Measurements on LiNbO3 (R3c) find a band gap of 4.0 eV (approximate). When ferroelectric LiNbO3 [R3c] is calculated with TPSSh, the computed band gap is 4.60 eV.
When Fe2Zn [Fmmm] is calculated with r2SCAN, the computed band gap is 0.00 eV.
Measurements on AgFeS2 (I-42d) find a band gap of 0.88 eV (nanostructure, optical measurements on nanowire ensembles). We ran GW (G0W0 from HSE06) on silver iron disulfide [I-4] and found that its computed band gap is 2.30 eV.
We ran HSE06 on TiReTcTe [P4/nmm] and found that its computed band gap is 0.00 eV.
We ran WC on LaTi2InC [P4/mmm] and found that its computed band gap is 0.00 eV.
Experimentally, YIn3 (Pm-3m) has a band gap of 0 eV (a metal, no gap). We ran r2SCAN on YIn3 [P63/mmc] and found that its computed band gap is 0.00 eV.
As measured, PbO2 (β, P42/mnm) has an optical gap of 1.7 eV. We ran GW (G0W0 from HSE06) on alpha-plumbic oxide and found that its computed band gap is 0.37 eV.
We ran LDA on CaMgIn [P4/nmm] (P = 4 GPa) and found that its computed band gap is 0.00 eV.
We ran r2SCAN on CsMg4P3 [P4/mmm] and found that its computed band gap is 1.75 eV.
When W3Mo2Ru3 [Pm] (P = 10 GPa) is calculated with r2SCAN, the computed band gap is 0.00 eV.
We ran HSE06 on a random alloy of Sr3VRuO7 [I4/mmm] and found that its computed band gap is 0.60 eV.
When Nb5W4Al [P4/mmm] is calculated with r2SCAN, the computed band gap is 0.00 eV.
When Sr2GaSnAs [P21/m] is calculated with HSE06, the computed band gap is 0.15 eV.
We ran HSE06 on Th2RuPt3Si4 [P-4m2] and found that its computed band gap is 0.00 eV.
We ran WC on CaY2SnO6 [R3] and found that its computed band gap is 3.56 eV.
When TiCrRuAl [F-43m] is calculated with HSE06, the computed band gap is 0.66 eV.
We ran HSE06 on Ba2Cu3AgO4 [C2/m] and found that its computed band gap is 2.85 eV.
We ran HISS+SOC on ZnTa3B8 [P6/mmm] (at the lattice parameters of MgTa3B8) and found that its computed band gap is 0.00 eV.
We ran TASK on Sr4Hf3O10 [I4/mmm] (at 10 GPa) and found that its computed band gap is 5.20 eV.
We ran HSE06 on CaTa2O4 [Pmm2] and found that its computed band gap is 1.90 eV.
We ran HSE06 on calcium metavanadate [C2/c] and found that its computed band gap is 4.70 eV.
When NaTlZnS2 [C2/m] is calculated with evGW0@PBEsol, the computed band gap is 2.25 eV.
We ran r2SCAN on CaOBr2 [Cm] and found that its computed band gap is 2.56 eV.
When AgCuHgSiTe4 [I-4] is calculated with HSE06, the computed band gap is 1.09 eV.